First-principles data

CmPS3 (P21/c); r²SCAN+rVV10; maximum local magnetic moment: 6.68 μ_B; saturation magnetic polarisation Js: 0.00 T; ferromagnetic stabilization energy relative to the lowest competing magnetic order: -4 meV per magnetic atom
FePO4 (C2221); r²SCAN; maximum local magnetic moment: 3.76 μ_B; saturation magnetic polarisation Js: 0.00 T; ferromagnetic stabilization energy relative to the lowest competing magnetic order: -25 meV per magnetic atom; vs experimental value: FePO4 (Pnma): ordered moment = 4.15 μB (for Fe, at 2 K, by neutron diffraction, on a powder)
tetragonal Mn2NiGa; r²SCAN; maximum local magnetic moment: 3.66 μ_B; saturation magnetic polarisation Js: 0.10 T; magnitude of the spin polarization at the Fermi level: 1 %; ferromagnetic stabilization energy relative to the lowest competing magnetic order: -176 meV per magnetic atom
trigonal NaTi2O3 (P-3m1, no. 164); r²SCAN; maximum local magnetic moment: 0.61 μ_B; saturation magnetic polarisation Js: 0.00 T; magnitude of the spin polarization at the Fermi level: 0.00 %; ferromagnetic stabilization energy relative to the lowest competing magnetic order: -34 meV per magnetic atom
monoclinic Li2FeO3 (C2/m, no. 12); r²SCAN+U; maximum local magnetic moment: 3.24 μ_B; saturation magnetic polarisation Js: 0.00 T; ferromagnetic stabilization energy relative to the lowest competing magnetic order: -59 meV per magnetic atom
triclinic Mn2TiO6 (P1, no. 1); r²SCAN; maximum local magnetic moment: 2.46 μ_B; saturation magnetic polarisation Js: 0.00 T; ferromagnetic stabilization energy relative to the lowest competing magnetic order: -18 meV per magnetic atom
hexagonal TbCo3B2 (P6/mmm, no. 191); r²SCAN+rVV10 (remark: 4f moments left out); maximum local magnetic moment: 0.61 μ_B; saturation magnetic polarisation Js: 0.00 T; magnitude of the spin polarization at the Fermi level: 0.00 %; ferromagnetic stabilization energy relative to the lowest competing magnetic order: -16 meV per magnetic atom; vs experimental value: ordered moment = 5.4 μB (for Tb, neutron scattering), saturation moment per atom = 1.03 μB
β-MnNi; r²SCAN; maximum local magnetic moment: 3.78 μ_B; saturation magnetic polarisation Js: 2.24 T; magnitude of the spin polarization at the Fermi level: 40 %
BaSnRuO5 (Pbam); r²SCAN; maximum local magnetic moment: 1.97 μ_B; saturation magnetic polarisation Js: 0.00 T; ferromagnetic stabilization energy relative to the lowest competing magnetic order: -189 meV per magnetic atom
triclinic In2WO7 (P-1, no. 2); r²SCAN+rVV10; maximum local magnetic moment: 0.57 μ_B; saturation magnetic polarisation Js: 0.00 T; ferromagnetic stabilization energy relative to the lowest competing magnetic order: -18 meV per magnetic atom
D019 Fe3Sn (P63/mmc, no. 194); r²SCAN; maximum local magnetic moment: 2.78 μ_B; saturation magnetic polarisation Js: 1.64 T; magnitude of the spin polarization at the Fermi level: 31 %; ferromagnetic stabilization energy relative to the lowest competing magnetic order: 49 meV per magnetic atom; vs experimental value: ordered moment = 2.27 μB (D0_19, for Fe, 77 K), saturation magnetisation = 1.48 T (300 K)
cubic HfZr3N3 (Pm-3m, no. 221); r²SCAN (remark: the magnetic order is undecided); maximum local magnetic moment: 0.09 μ_B; saturation magnetic polarisation Js: 0.10 T; magnitude of the spin polarization at the Fermi level: 3 %; ferromagnetic stabilization energy relative to the lowest competing magnetic order: 1 meV per magnetic atom
TiAu2 (I4/mmm); r²SCAN; maximum local magnetic moment: 0.65 μ_B; saturation magnetic polarisation Js: 0.00 T; magnitude of the spin polarization at the Fermi level: 0.00 %; ferromagnetic stabilization energy relative to the lowest competing magnetic order: -18 meV per magnetic atom
rhombohedral Tm6TaO12 (R-3, no. 148); r²SCAN (remark: 4f moments left out); maximum local magnetic moment: 0.16 μ_B; saturation magnetic polarisation Js: 0.05 T; magnitude of the spin polarization at the Fermi level: 100 %; ferromagnetic stabilization energy relative to the lowest competing magnetic order: 15 meV per magnetic atom
monoclinic In2CrTe6 (C2/m, no. 12); r²SCAN+rVV10; maximum local magnetic moment: 3.53 μ_B; saturation magnetic polarisation Js: 0.16 T; magnitude of the spin polarization at the Fermi level: 69 %; ferromagnetic stabilization energy relative to the lowest competing magnetic order: 18 meV per magnetic atom
hexagonal UIrAl (P-62m, no. 189); r²SCAN; maximum local magnetic moment: 1.93 μ_B; saturation magnetic polarisation Js: 0.00 T; magnitude of the spin polarization at the Fermi level: 0.00 %; ferromagnetic stabilization energy relative to the lowest competing magnetic order: -10 meV per magnetic atom; vs experimental value: ordered moment = 0.93 μB (for U, neutron diffraction), saturation moment per atom = 0.32 μB (magnetization)
orthorhombic MnAuF3 (Pmma, no. 51); r²SCAN+U; maximum local magnetic moment: 4.11 μ_B; saturation magnetic polarisation Js: 0.00 T; ferromagnetic stabilization energy relative to the lowest competing magnetic order: -15 meV per magnetic atom
hexagonal BaZnGa (P-6m2, no. 187); r²SCAN+rVV10 (remark: the magnetic order is undecided); maximum local magnetic moment: 0.05 μ_B; saturation magnetic polarisation Js: 0.03 T; magnitude of the spin polarization at the Fermi level: 44 %
rhombohedral dimanganese silicate (R-3, no. 148); r²SCAN; maximum local magnetic moment: 3.96 μ_B; saturation magnetic polarisation Js: 0.00 T; ferromagnetic stabilization energy relative to the lowest competing magnetic order: -114 meV per magnetic atom; vs experimental value: Mn2SiO4 (tephroite, Pnma): ordered moment = 4.33 μB (single crystal, for Mn, 20 K, M2 site, antiferromagnetic component, in applied magnetic field, polarized neutron diffraction)
Hf3Fe8Zn (R3m); r²SCAN; maximum local magnetic moment: 2.44 μ_B; saturation magnetic polarisation Js: 1.07 T; magnitude of the spin polarization at the Fermi level: 38 %; ferromagnetic stabilization energy relative to the lowest competing magnetic order: 25 meV per magnetic atom
FePdTe2 (Pc); r²SCAN; maximum local magnetic moment: 3.16 μ_B; saturation magnetic polarisation Js: 0.00 T; magnitude of the spin polarization at the Fermi level: 0.00 %; ferromagnetic stabilization energy relative to the lowest competing magnetic order: -102 meV per magnetic atom
NiAl2ZrN4 (P3m1); r²SCAN (remark: the magnetic order is undecided); maximum local magnetic moment: 1.48 μ_B; saturation magnetic polarisation Js: 0.00 T; magnitude of the spin polarization at the Fermi level: 100 %; ferromagnetic stabilization energy relative to the lowest competing magnetic order: -27 meV per magnetic atom
hexagonal BaReO3 (P63/mmc, no. 194); HSE06; maximum local magnetic moment: 1.31 μ_B; saturation magnetic polarisation Js: 0.00 T; ferromagnetic stabilization energy relative to the lowest competing magnetic order: -384 meV per magnetic atom
NbMnAuSnSi (Pmc21); r²SCAN; maximum local magnetic moment: 3.03 μ_B; saturation magnetic polarisation Js: 0.30 T; magnitude of the spin polarization at the Fermi level: 9 %; ferromagnetic stabilization energy relative to the lowest competing magnetic order: 8 meV per magnetic atom